Crystal; Space group; System; experimental value; Functional; Remark; Result
zinc oxide/CdxZn1−xO (x = 0.1875) heterostructure on ZnO(10−10); -; -; -; HSE06 + SOC; -; "conduction band offset ΔE_c (positive if lower in ZnO) -0.426 eV; calculated band gap of ZnO 2.47 eV; calculated band gap of Cd0.1875Zn0.8125O 1.95 eV"
ScTi3Zn4; P4/mmm; -; -; r²SCAN; -; magnetic moment per atom 0.00 μB/atom
I4/mmm Ba4Sb2O(001) on P-3m1 Tm2O2S(01-11); -; -; -; r2SCAN+rVV10 with HSE06 band edges; 4f levels left out; "valence band offset ΔE_v (positive if lower in Tm2O2S) 2.15 eV; conduction band offset ΔE_c (positive if lower in Tm2O2S) -1.02 eV"
SrCu2SiSe4; I222; -; -; r2SCAN + SOC; The undoped crystal's own electrons and holes change the coefficient by 10 μV/K or more up to 10¹⁸ per cm³ at 900 K, and the second set's often at heavier doping and lower temperature too. Those values hang on the gap, and on giving electrons and holes the same relaxation time. r2SCAN usually makes a gap too narrow. HSE06 gives these bands a gap of 1.31 eV; "undoped thermopower at 300 K with ∇T along c -275 μV/K; undoped thermopower at 600 K with ∇T along c -174 μV/K; undoped thermopower at 900 K with ∇T along c -137 μV/K"
Ta3Nb2V; C2/m; -; -; r²SCAN; -; calculated band gap 0.00 eV
delta-Ni2Al3; -; -; a = 4.028, c = 4.891 Å (hexagonal), density 4.787 g/cm³ (X-ray); r²SCAN; -; "lattice parameter along the a axis 4.002 Å; lattice constant c 4.862 Å; ρ 4.884 g/cm³; average distance from each atom to its closest neighbor 2.420 Å; average distance from Ni to its 11 nearest neighbors 2.528 Å"
LaIrAl2 (11-20) surface; R3m; 4.4 Å film; -; r²SCAN; -; "average distance from each atom to its closest neighbor 2.558 Å; separation of the film's two opposite outermost atomic planes 2.925 Å; minimum distance between any two atoms 2.416 Å"
TiCuZn6; P4/mmm; -; -; r²SCAN; -; "L* (CIELAB colour) 82; CIE a* -3; b* 4; C*_ab 5"
Zr2Ti2GeSi; P4mm; -1% biaxial strain in the (001) plane; -; LAK; -; "electronic density of states near the Fermi level (within about 0.2 eV) 0.818 states/eV per atom; strain-induced change in total energy 3.336 meV/atom; average in-plane normal stress (+ tensile, − compressive) -2.853 GPa"
Rb2NiAuO4; Cm; -; -; r2SCAN+U; -; valence-band separation E_v1 − E_v2 within the VBM spin channel 0.32 eV
CuAl2-type Ta2Ni; I4/mcm; (111) surface, no spin; -; r²SCAN; -; surface formation energy 2.95 J m-2
KInCr2O8; R-3; -; -; HSE; -; calculated band gap 4.06 eV
Sc5Ge4; Pnma; -; -; GGA-PBEsol; -; mean E_vac for a set of vacancies 1.52 eV
BaLaAs2S6; P2_1/c; -; -; r2SCAN+rVV10; -; calculated direct gap E_g^dir 2.26 eV
BaTaO2N; P4/mmm; -; -; HSE06 + SOC; -; intrinsic Seebeck coefficient at 900 K -173 μV/K
FeRuP; Pnma; -; -; r²SCAN; -; "avg. Bader vol. (Fe) 9.3 Å^3; avg. Bader vol. (Ru) 13.8 Å^3; avg. Bader vol. (P) 12.3 Å^3"
Cu6TaNbS8; P-4m2; -; -; r²SCAN; -; "average QTAIM charge of Cu 0.48 e; average QTAIM charge of Ta 1.86 e; average QTAIM charge of Nb 1.72 e; average QTAIM charge of S -0.81 e"
YTi3Al8; R3m; -; -; r²SCAN; doubtful; electrical resistivity at 300 K 46.8 micro-ohm cm
Sn6Se5S; C2/m; -; -; r2SCAN+rVV10; -; electronic density of states at the Fermi level N(E_F) 0.002 per eV per atom
P4132 Mo3Al2C(100) on Fm-3m Cu(111), fit 3; -; -; -; r2SCAN+rVV10; -; "work of separation per unit area 3.19 J m-2; minimum atom–atom distance between film and substrate 2.02 Å; Φ(Mo3Al2C) − Φ(Cu) -0.761 eV"
lanthanum(III) tungstate; C2/c; -; -; r²SCAN; -; elastic modulus c46 -4.1 GPa
Nb6AuIn; Pm-3; -; -; r²SCAN; -; "interband imaginary permittivity ε″ at 3 eV 19; interband imaginary permittivity ε″ at 5 eV 8.2"
Ti6GaSn; Amm2; -; -; r²SCAN; -; ρ 5.72 g/cm³
Li4Ba3Sb4; Immm; electrons; -; HSE06 + SOC; -; "thermopower S with 1e+18 carriers/cm³ at 600 K -7 μV/K; thermopower S with 1e+19 carriers/cm³ at 600 K -27 μV/K; thermopower S with 1e+20 carriers/cm³ at 600 K -112 μV/K"
Zr3Fe2Zn3; P-62m; -; -; r²SCAN; -; "interband imaginary permittivity ε″ at 0.5 eV 73; interband imaginary permittivity ε″ at 0.75 eV 52; interband imaginary permittivity ε″ at 1 eV 45; interband imaginary permittivity ε″ at 1.25 eV 38; interband imaginary permittivity ε″ at 1.5 eV 30; interband imaginary permittivity ε″ at 2 eV 21"
hcp copper; -; -; Cu (Fm-3m): volume 11.83 Å³/atom (diffraction); GFN1-xTB (tight binding); -; V/N 14.0 Å³/atom
C18H16Cl4N2O2; P-1; -; -; r2SCAN+rVV10; -; "nearest-neighbour H–O distance 1.02 Å; nearest-neighbour C–H distance 1.08 Å; nearest-neighbour C–N distance 1.31 Å; nearest-neighbour C–O distance 1.32 Å; first-neighbor distance r(C–C) 1.38 Å; nearest-neighbour C–Cl distance 1.72 Å"
PrSbO4; P2_1/c; -; -; r²SCAN; 4f levels left out; "formation energy relative to the convex hull 0.0 meV/atom; ρ 6.68 g/cm³; DFT+SOC formation energy -2.519 eV per atom"
PuMo2Si2C; P4/mmm; -; -; r²SCAN; -; "mean energy of the filled silicon 3p states measured from the Fermi level -3.65 eV; per-atom electron population of the occupied C(2p) states 3.0; mean energy of the filled carbon 2p states measured from the Fermi level -4.42 eV"
Cs2LuInI6; P4/mmm; -; -; LDA; doubtful: it includes the strain energy of another functional's geometry; ΔE_f -1.45 eV per atom
Mg5Pt6Cu; Immm; -; -; r²SCAN; -; "avg. Bader vol. (Mg) 5.0 Å^3; avg. Bader vol. (Pt) 24.0 Å^3; avg. Bader vol. (Cu) 11.6 Å^3"
LiTlAg2Br6; R3; -; -; r2SCAN + SOC; -; "spin splitting of the valence band 7 meV; α (VB spin splitting) 0.09 eV Å; conduction-band spin splitting 0.00 meV"